lithium hexafluorophosphate (P-31c)
functional: r²SCAN0
computed minimum direct band gap: 12.59 eV
mass density: 3.16 g/cc
energy above the lowest-energy combination of other phases: 12 meV atom⁻¹
experiment: LiPF6 (R-3): density = 2.84 g/cm³

LiSb(BO3)2 (R-3)
functional: PBEsol
mass density: 4.25 g/cc

WS2 with 10^20.7 niobium dopant atoms per cubic centimetre, synthesized at 1100 °C with the anion share set to 1
functional: r²SCAN
log10 of the hole concentration in cm⁻³: 20.70
supersaturation Δμ: 0.00393 eV

K4V7SbO20 (Pc)
functional: r²SCAN+U
mass density: 3.28 g/cc
energy above the lowest-energy combination of other phases: 24 meV atom⁻¹

La1 Pt1 Si1 (I4_1md)
functional: PBE
net spin moment: 0.00 μ_B/atom

Au1 P1 Si1 (R3m)
functional: r²SCAN+D4
mass density: 7.07 g/cc
energy above the lowest-energy combination of other phases: -111 meV atom⁻¹

Cs1 F2 N3 P2 (P31m)
functional: r2SCAN
net spin moment: 0.00 μ_B/atom

Th2PaPt4 (P-1)
functional: r2SCAN
volume per atom: 22.1 Å^3/atom

W (Im-3m), +2% biaxial strain in the (111) plane
functional: PBE
N(E) within ~0.2 eV of EF: 0.452 states/eV per atom
average Fermi velocity: 7.952 10⁵ m/s
direction-averaged ωp: 7.543 eV
Drude ħω_p (ab-plane component): 7.482 eV
intraband plasma frequency ωp (E ∥ c): 7.664 eV
direction-averaged resistivity scaling figure of merit (ρ0λ): 8.407 10⁻¹⁶ Ω m²
experiment: W (Im-3m): product of resistivity and mean free path = 10.1 10⁻¹⁶ Ω m² (film, by Fuchs' model, Fuchs-Sondheimer fit of resistivity against thickness); unstrained W (Im-3m): plasma energy = 6.2 eV (295 K, Drude fit), plasma energy = 6.4 eV

Al1 N2 Y1 (P3m1), at 6 GPa
functional: PET-OMAD-S (machine-learned potential)
lowest zone-center optical phonon frequency (negative if imaginary): 166.9 cm⁻¹

CsCl-type rubidium hydride
functional: a fit to the RPA's screening (on r²SCAN's bands)
screening parameter: 1.19 Å⁻¹

rutile-type silica, at 2 GPa
functional: GW (G0W0 from PBEsol)
computed minimum direct energy gap: 8.374 eV
experiment: SiO2 (P42/mnm) at ambient pressure: optical gap = 8.75 eV (single crystal, 290 K, optical absorption threshold)

Bi1 Ca2 Pd2 (C2/c)
functional: r2SCAN
mass density: 7.13 g/cc
E_coh per atom: 3.72 eV atom⁻¹
electronic density of states at the Fermi level N(EF): 0.40 per eV per atom

Be3 Ni2 Ti1 (P6/mmm)
functional: r2SCAN
bulk modulus B: 167 GPa

Mg4VO5 (R-3m)
functional: r2SCAN
largest site-resolved magnetic moment: 2.09 μ_B
net magnetization: 0.00 T
ferromagnetic stabilization energy relative to the lowest competing magnetic order: -368 meV per magnetic atom

Be1 F4 Mn1 (I4_1/amd)
functional: r2SCAN
mass density: 3.63 g/cc
energy above the lowest-energy combination of other phases: 1 meV atom⁻¹
E_coh per atom: 4.95 eV atom⁻¹

tetragonal PbTiO3 (P4mm), +1.5% biaxial strain in the (001) plane
functional: PBEsol
direction-averaged optical dielectric constant: 7.462
polarization-averaged long-wavelength refractive index: 2.732
experiment: unstrained PbTiO3 (P4mm): electronic permittivity = 7 (300 K), refractive index = 2.668 (ceramic, at 633 nm, 300 K, ellipsometry)

Br2 Ca4 S1 Sn1 (Cccm)
functional: HSE06
computed minimum direct band gap: 0.69 eV

La2 Mg1 Tm1 (Fm-3m)
functional: PBE
bulk modulus B: 35 GPa

Na4SbH (Cmc21)
functional: r²SCAN with independent particles and r²SCAN's gap, at long wavelengths
Δn(ω→0) in the IPA: 0.058
long-wavelength refractive index (IPA): 2.56

glaserite-type K3NaCr2O8
functional: r2SCAN
remark: without LO-TO splitting
highest phonon wavenumber at q = 0 (without LO–TO splitting): 988 cm⁻¹
experiment: highest zone-centre phonon = 943.5 cm⁻¹ (powder, 297 K, infrared absorption)

MoSeTe (P63mc), sheet, 1 layer
functional: rVV10
cleaving energy: 0.48 J m⁻²

C1 N1 Na1 O1 (R3m), +0.75% biaxial strain in the (0001) plane
functional: PBEsol
volume per atom: 14.4 Å^3/atom
experiment: unstrained C1 N1 Na1 O1 (R3m): volume = 13.93 Å³/atom (diffraction)

K13Fe4O17 (P-1), gap: HSE06, wavelength: 589, thickness: 500
functional: an independent-particle absorption spectrum (r²SCAN+U, shifted to HSE06's gap)
computed absorption onset offset E_onset − Eg: 0.00 eV
real part of the complex refractive index at 589 nm: 2.11
Δn at 589 nm: 0.374

half-Heusler HfNiSi
functional: SCAN
lowest zone-center optical phonon frequency (negative if imaginary): 247.7 cm⁻¹

Cd1 O8 Ti2 Zn3 (C2)
functional: r2SCAN
net spin moment: 0.00 μ_B/atom

L10 iron platinum (P4/mmm)
functional: r2SCAN
shear modulus of elasticity: 89 GPa
modulus of elasticity in tension: 234 GPa

In2 N6 Sc1 Y3 (Pmmm), +3% biaxial strain in the (001) plane, other dimensions held
functional: PBEsol
remark: doubtful: the gap is so narrow that the bands may be crossed or inverted
computed minimum direct energy gap: 0.096 eV

FeGe3O7(OH) (Pm)
functional: r2SCAN
volume per atom: 9.0 Å^3/atom

thulium nickel borocarbide (I4/mmm)
functional: PBE
mass density: 8.28 g/cc
energy above the lowest-energy combination of other phases: -28 meV atom⁻¹
electronic density of states at the Fermi level N(EF): 0.58 per eV per atom

Ca3CoRhO6 (C2/c)
functional: r²SCAN+U
current spin polarization along the optimal direction: 0.0 %
largest altermagnetic splitting between spin-up and spin-down bands: 0.00 eV
average altermagnetic spin splitting: 0.000 eV
stabilization energy of the best altermagnetic state over the best non-altermagnetic state: -32.6 meV per magnetic atom

N3 V1 W2 (P-6m2)
functional: PET-OMat-S (machine-learned potential)
enthalpy of formation: -0.60 eV atom⁻¹